Computed values

Q: What does r²SCAN give for EuRhIn2 [Cmcm, no. 63]?
A: The maximum local magnetic moment is 6.73 Bohr magnetons, the saturation magnetisation μ_0M_s is 0.88 T, the magnitude of the spin polarization at the Fermi level is 39 % and the magnetic energy difference ΔE = E_other − E_FM (lowest-energy other order) is 6 meV per magnetic atom.

Q: What does revTPSS give for gamma′-Ni3Al [Pm-3m]?
A: The maximum local magnetic moment is 0.30 Bohr magnetons, the saturation magnetisation μ_0M_s is 0.22 T, the magnitude of the spin polarization at the Fermi level is 63 % and the magnetic energy difference ΔE = E_other − E_FM (lowest-energy other order) is 12 meV per magnetic atom.
Experiment gives it an ordered moment of 0.075 μB (cubic Cu3Au type (L1_2), for Ni, magnetisation) and a saturation moment per atom of 0.0575 μB (L12).

Q: What does r2SCAN+U give for BaCr2VO6 [Cmc21, no. 36]?
A: The maximum local magnetic moment is 2.39 Bohr magnetons, the saturation magnetisation μ_0M_s is 0.00 T and the magnetic energy difference ΔE = E_other − E_FM (lowest-energy other order) is -21 meV per magnetic atom.

Task: estimate the r²SCAN result for NiTeO4 [P2/c, no. 13].
Answer: maximum local magnetic moment 1.65 Bohr magnetons, saturation magnetisation μ_0M_s 0.00 T and magnetic energy difference ΔE = E_other − E_FM (lowest-energy other order) -17 meV per magnetic atom

Q: What does r²SCAN give for Ni2Pt3 [R-3m] (remark: the magnetic order is undecided)?
A: The maximum local magnetic moment is 1.09 Bohr magnetons, the saturation magnetisation μ_0M_s is 0.00 T, the magnitude of the spin polarization at the Fermi level is 0.00 % and the magnetic energy difference ΔE = E_other − E_FM (lowest-energy other order) is -2.4 meV per magnetic atom.

Q: What does r²SCAN give for FeSi15(CN2)8N16 [P1] (remark: the magnetic order is undecided)?
A: The maximum local magnetic moment is 3.06 Bohr magnetons, the saturation magnetisation μ_0M_s is 0.06 T and the magnetic energy difference ΔE = E_other − E_FM (lowest-energy other order) is 0.0 meV per magnetic atom.

Task: estimate the r²SCAN result for Ti3Cu2 [I4/mmm, no. 139].
Answer: maximum local magnetic moment 0.82 Bohr magnetons, saturation magnetisation μ_0M_s 0.00 T, magnitude of the spin polarization at the Fermi level 0.00 % and magnetic energy difference ΔE = E_other − E_FM (lowest-energy other order) -8 meV per magnetic atom

Q: What does r2SCAN+U give for O1-CoO2 [P-3m1]?
A: The maximum local magnetic moment is 1.04 Bohr magnetons, the saturation magnetisation μ_0M_s is 0.00 T and the magnetic energy difference ΔE = E_other − E_FM (lowest-energy other order) is -18 meV per magnetic atom.

Task: estimate the r2SCAN+rVV10 result for NiVTe2 [Pmna, no. 53].
Answer: maximum local magnetic moment 1.72 Bohr magnetons, saturation magnetisation μ_0M_s 0.00 T, magnitude of the spin polarization at the Fermi level 0.00 % and magnetic energy difference ΔE = E_other − E_FM (lowest-energy other order) -48 meV per magnetic atom

Task: estimate the r2SCAN+rVV10 result for Mg4MnBi2Te2 [P3m1].
Answer: maximum local magnetic moment 4.33 Bohr magnetons, saturation magnetisation μ_0M_s 0.00 T and magnetic energy difference ΔE = E_other − E_FM (lowest-energy other order) -77 meV per magnetic atom

Q: What does r2SCAN+U give for Fe2GaCrO6 [Cm]?
A: The maximum local magnetic moment is 3.97 Bohr magnetons, the saturation magnetisation μ_0M_s is 0.00 T and the magnetic energy difference ΔE = E_other − E_FM (lowest-energy other order) is -123 meV per magnetic atom.

Task: estimate the r²SCAN result for quaternary Heusler TiFeCoSn.
Answer: maximum local magnetic moment 1.80 Bohr magnetons, saturation magnetisation μ_0M_s 0.00 T, magnitude of the spin polarization at the Fermi level 0.00 % and magnetic energy difference ΔE = E_other − E_FM (lowest-energy other order) -98 meV per magnetic atom